DFT results

Ba₂MgFe₂B₂P₄O₁₈ [P1] | HSE | calculated smallest direct band-gap energy Eg,dir: 3.86 eV
ZnAlPSe [R3m] | HSE | calculated smallest direct band-gap energy Eg,dir: 3.12 eV | calculated band gap with SOC: 2.83 eV
orthorhombic diantimony triselenide [Pnma] | HSE | calculated smallest direct band-gap energy Eg,dir: 1.44 eV; vs experiment: smallest direct gap 1.22 eV
manganese gallium chromium oxide Mn₂GaCrO₆ [P1] | HSE | calculated smallest direct band-gap energy Eg,dir: 2.59 eV
spinel Y2MgS4 [Fd-3m] | HSE | calculated smallest direct band-gap energy Eg,dir: 2.78 eV | calculated band gap with SOC: 2.74 eV; vs experiment: Y2MgS4 (monoclinic): band gap 2.38 eV
C₁₅H₁₃NO₅ [P1] | HSE | calculated smallest direct band-gap energy Eg,dir: 3.22 eV | calculated band gap with SOC: 3.22 eV
ZnVMoO4 [C2/c] | HSE | calculated smallest direct band-gap energy Eg,dir: 2.21 eV
thallium gallium fluoride TlGa₂F₉ [P321] | HSE | calculated smallest direct band-gap energy Eg,dir: 5.44 eV | calculated band gap with SOC: 5.31 eV | calculated min. direct gap (incl. SOC): 5.41 eV
strontium manganese oxide SrMnO₂ [Pmmn] | HSE | calculated smallest direct band-gap energy Eg,dir: 2.92 eV
ZnHfN2 [P3m1] | HSE | calculated smallest direct band-gap energy Eg,dir: 3.72 eV
lanthanum technetium oxide La₅Tc₂O₁₂ [C2/m] | HSE | calculated smallest direct band-gap energy Eg,dir: 0.64 eV
Zn3N2 [Ia-3] | HSE | calculated smallest direct band-gap energy Eg,dir: 0.92 eV; vs experiment: Zn3N2 (cubic anti-bixbyite, Ia-3): optical gap 1.32 eV (film, optical transmittance and reflectance)
rubidium sodium aluminum arsenide Rb₂NaAlAs₂ [Ibam] | HSE | calculated smallest direct band-gap energy Eg,dir: 2.06 eV | calculated band gap with SOC: 1.83 eV
lanthanum gallium oxide La₃GaO₆ [Cmc2₁] | HSE | calculated smallest direct band-gap energy Eg,dir: 5.65 eV | calculated band gap with SOC: 5.50 eV | ρ_calc: 6.15 g/cm³ | energy relative to the most stable decomposition products: 2 meV/atom
Ge2ICl3 [C2/m] | r²SCAN+rVV10 | calculated smallest direct band-gap energy Eg,dir: 2.61 eV | calculated band gap with SOC: 2.46 eV
potassium samarium yttrium sulfide K₂SmYS₄ [P2/m] | HSE (remark: 4f levels left out) | calculated smallest direct band-gap energy Eg,dir: 3.20 eV
TiW2O8 [C2/m] | HSE | calculated smallest direct band-gap energy Eg,dir: 3.88 eV | calculated band gap with SOC: 3.84 eV
Cs2MgCdP2 [P-4m2] | HSE | calculated smallest direct band-gap energy Eg,dir: 1.58 eV | calculated band gap with SOC: 1.50 eV
Ca₂Ti₆O₁₁N₂ [Cm] | r²SCAN | calculated smallest direct band-gap energy Eg,dir: 2.85 eV
potassium thallium tantalum telluride K₂TlTaTe₄ [I4̄] | HSE | calculated smallest direct band-gap energy Eg,dir: 1.89 eV | calculated band gap with SOC: 1.56 eV | calculated min. direct gap (incl. SOC): 1.73 eV
CsNaMoO₄·2H₂O [P2₁2₁2₁] | HSE | calculated smallest direct band-gap energy Eg,dir: 6.25 eV | calculated band gap with SOC: 6.22 eV
CuGeO3 [Pbcm] | r²SCAN+U | calculated smallest direct band-gap energy Eg,dir: 2.31 eV; vs experiment: CuGeO3 (dehydrated dioptase type, R-3): band gap 3.47 eV (powder, 300 K, UV-VIS reflectance)
lanthanum manganese sulfide LaMnS₃ [Pnma] | HSE | calculated smallest direct band-gap energy Eg,dir: 0.45 eV
TiS2 [P-3m1] | HSE06+D3 | calculated smallest direct band-gap energy Eg,dir: 1.07 eV | ρ_calc: 3.47 g/cm³ | energy relative to the most stable decomposition products: -26 meV/atom; vs experiment: density 3.27 g/cm³ (C6)
AlGe₂Si₂As [P3m1] | HSE | calculated smallest direct band-gap energy Eg,dir: 1.74 eV
scandium tungsten oxide Sc₆WO₁₂ [R3̄] | HSE | calculated smallest direct band-gap energy Eg,dir: 4.83 eV | calculated band gap with SOC: 4.61 eV
La₂MgTiO₆ (lanthanum magnesium titanate) [P2₁/c] | r²SCAN+rVV10 | calculated smallest direct band-gap energy Eg,dir: 3.69 eV
KTaOBr₄ [C2] | HSE | calculated smallest direct band-gap energy Eg,dir: 3.29 eV | calculated band gap with SOC: 3.21 eV
Ru3OsGa4Al4 [C2] | r²SCAN | calculated smallest direct band-gap energy Eg,dir: 1.08 eV
Mn2F5 [C2/m] | r²SCAN+U | calculated smallest direct band-gap energy Eg,dir: 1.00 eV
sodalite-type Ca₄Al₆WO₁₆ [I4̄3m] | vdW-DF2 | calculated smallest direct band-gap energy Eg,dir: 3.63 eV
Am2PoO2 [I4/mmm] | HSE | calculated smallest direct band-gap energy Eg,dir: 0.66 eV